| Formula | Space group | System | Functional | Remark | Formation enthalpy [eV/atom] | measured |
|---|---|---|---|---|---|---|
| C14H12Ag2F6N4O4 | P-1, #2 | - | HSE06+D3(BJ) | - | -0.6 | - |
| bismuth tellurochloride | P6_3mc, #186 | - | DFT (PBE) | - | -0.6 | formation enthalpy = -165 kJ/mol (at 298 K, from vapour pressures) |
| Ga7P2As4Sb | R3m, #160 | - | r2SCAN meta-GGA | - | -0.4 | - |
| V2Sb | I4/mmm | - | r2SCAN meta-GGA | - | -0.3 | - |
| V4Ir5Al | P4/mmm, #123 | - | r2SCAN meta-GGA | - | -0.7 | - |
| Pb4Ga4GeS12 | P-42_1c, #114 | - | PBE+D3 | - | -0.6 | - |
| L21 Ni2VGa | - | - | vdW-DF-cx | - | -0.3 | - |
| zinc orthostannate | Cmmm, #65 | - | r2SCAN meta-GGA | - | -1.7 | - |
| SnGeSeTe | P2_1/m, #11 | - | rev-vdW-DF2 | - | -0.2 | - |
| Ni6Cu5Ga | Immm, #71 | - | r2SCAN meta-GGA | - | 0.0 | - |
| BaIrGa3 | P-1, #2 | - | r2SCAN meta-GGA | - | -0.5 | - |
| MgPdAuGa | F-43m, #216 | - | r2SCAN meta-GGA | - | -0.5 | - |
| NaMgSb | P4/nmm, #129 | - | SCAN | doubtful: it includes the strain energy of another functional's geometry | -0.6 | - |
| AgGaNb2S5 | Pmn21 | - | r2SCAN+rVV10 | - | -1.0 | - |
| LaV0.5Pd0.5O3 | Pnma | random alloy | r2SCAN+U | - | -2.8 | - |
| LaInAl2O6 | R32, #155 | - | DFT (PBEsol) | - | -2.9 | - |
| AgBSe2 | Pna21 | - | r2SCAN meta-GGA | - | -0.1 | - |
| Pb4Bi4Se5Te5 | Pm, #6 | - | r2SCAN meta-GGA | doubtful: it includes the strain energy of another functional's geometry | -0.4 | - |
| B2As | C2/m, #12 | - | r2SCAN+rVV10 | - | -0.1 | - |
| SnZrSi2O7 | C2, #5 | - | MS-PBEl | - | -2.6 | - |
| MnAl | Pnma | - | r2SCAN meta-GGA | - | -0.3 | MnAl (phase not stated): formation enthalpy = -43.4 kJ/mol |
| SrAuSi3 | I4mm, #107 | - | DFT (PBE) | - | -0.4 | - |
| V3W3Al2 | R32, #155 | - | r2SCAN meta-GGA | - | -0.2 | - |
| NaSr2AlP3 | C2/m | - | r2SCAN meta-GGA | - | -1.1 | - |
| Co2Ga2GeAs | R3m, #160 | - | r2SCAN meta-GGA | - | -0.1 | - |
| Ni8Al3C | P422, #89 | - | DFT-LDA | doubtful: it includes the strain energy of another functional's geometry | -0.1 | - |
| zinc indate | R3m, #160 | - | r2SCAN+D4 | - | -1.7 | - |
| perovskite RbMnF3 | Pm-3m | - | HSEsol | - | -3.0 | - |
| MgY2Ag | P4/mmm, #123 | - | DFT (PBEsol) | - | -0.2 | - |
| LaYTi2O6 | Pmc2_1, #26 | - | r2SCAN+U | - | -3.6 | - |
| indium(III) telluride | P1, #1 | - | HSE06+D3(BJ) | doubtful: it includes the strain energy of another functional's geometry | -0.3 | In2Te3 (F-43m): formation enthalpy = -45.8 kcal/mol (298 K) |
| La3AgSiS7 | P6_3, #173 | - | r2SCAN meta-GGA | - | -1.9 | - |